Calculated properties

Formula	Space group	Case	Method	Result
MgTi₂	I4/mmm, No. 139	-	r2SCAN meta-GGA	principal EFG component Vzz at the Mg site -1.62 ×10²¹ V/m²; magnesium electric field gradient (EFG) asymmetry parameter 0.00; Mg quadrupolar coupling magnitude 7.78 MHz; max. NQR freq. (Mg) 2.33 MHz; principal EFG component Vzz at the Ti site -1.00 ×10²¹ V/m²; titanium electric field gradient (EFG) asymmetry parameter 0.00
BaLaYSiO3N2	Fmmm	-	PBEsol ΔSCF, scaled to measurement	estimated E_abs (Ce³⁺, lowest 4f→5d) 2.25 eV
SrMnCl₆	C2/c, No. 15	-	r2SCAN+U+rVV10	energy above the convex hull 11 meV per atom; ρ 3.04 g cm⁻³
Y₂O₃ (yttrium(III) oxide)	P2₁/m, No. 11	-	r2SCAN meta-GGA	splitting of the top two valence bands 0.24 eV
Sr₂NiGa₃	Pmm2, No. 25	-	r2SCAN meta-GGA	PDOS(EF) of strontium 4d orbitals per eV per atom of Sr 0.51; PDOS(EF) of nickel 3d orbitals per eV per atom of Ni 0.73; PDOS(EF) of gallium 4s orbitals per eV per atom of Ga 0.045; PDOS(EF) of gallium 4p orbitals per eV per atom of Ga 0.71
MgHg₂Se₃	Imm2, No. 44	H at an interstitial site (Hᵢ), in the growth regime where the defect forms most readily	r2SCAN+rVV10 with HSE06 band edges	formation energy with the Fermi level at midgap 0.95 eV
BiSbCl	C2/m	-	r2SCAN shifted to the HSE06 gap with spin–orbit coupling	computed offset of the absorption onset above the band gap 0.08 eV; direct-transition absorption onset at α = 10 × 10⁴ cm⁻¹ 1.26 eV; optical absorption coefficient for vertical transitions at a wavelength of 589 nm 32 per μm; ideal PCE at 0.5 μm absorber thickness (direct transitions only) 17.3 %
NaBO₂ (sodium metaborate)	R3̄c, No. 167	-	r2SCAN with spin–orbit coupling	r2SCAN band gap with spin-orbit coupling 4.91 eV
Ba₄AgGa₃	Pmm2, No. 25	-	r2SCAN meta-GGA	principal EFG component Vzz at the Ag site -10.5 ×10²¹ V/m²; silver electric field gradient (EFG) asymmetry parameter 0.19
ZnC₂O₄N₄H₆ (zinc carbazate)	Pc, No. 7	-	r2SCAN+rVV10 shifted to the HSE06 gap	principal refractive index at 589 nm (22° from a) 1.60; refractive index nb at 589 nm 1.68; refractive index (589 nm, 40° from c) 1.76
Ba4SbSe2Br	I4/mmm	-	r2SCAN+rVV10 shifted to the HSE06 gap	computed offset of the absorption onset above the band gap 0.10 eV; direct-transition absorption onset at α = 10 × 10⁴ cm⁻¹ 2.44 eV; optical absorption coefficient for vertical transitions at a wavelength of 589 nm 8.4 per μm; ideal PCE at 0.5 μm absorber thickness (direct transitions only) 29.6 %
Pnma TcP₃(100)/R3̄c LaAlO₃(0001) interface	-	-	r2SCAN+rVV10	W_sep 1.24 J/m^2; shortest film–substrate distance 1.69 Å; potential step due to the interface dipole 1.60 eV
CaRh₂Sn	P4/mmm, No. 123	-	r2SCAN meta-GGA	computed band gap 0.00 eV
Na(110) on Sc2O3(110) (bixbyite structure)	-	-	r2SCAN+rVV10 with HSE06 band edges	Schottky barrier to the conduction band 1.26 eV
Ta5Mo3	P2/m	-	r2SCAN meta-GGA	interband imaginary permittivity ε″ at 0.5 eV 79; interband imaginary permittivity ε″ at 0.75 eV 46; interband imaginary permittivity ε″ at 1 eV 36; interband imaginary permittivity ε″ at 1.25 eV 34; interband imaginary permittivity ε″ at 1.5 eV 26; interband imaginary permittivity ε″ at 2 eV 22
BiTeO₄	C2, No. 5	holes	HSE06 with spin–orbit coupling	Seebeck coefficient S at T = 900 K and doping concentration 1e+18 cm⁻³ 759 μV/K; Seebeck coefficient S at T = 900 K and doping concentration 1e+19 cm⁻³ 560 μV/K; Seebeck coefficient S at T = 900 K and doping concentration 1e+20 cm⁻³ 363 μV/K; Seebeck coefficient S at T = 900 K and doping concentration 1e+21 cm⁻³ 170 μV/K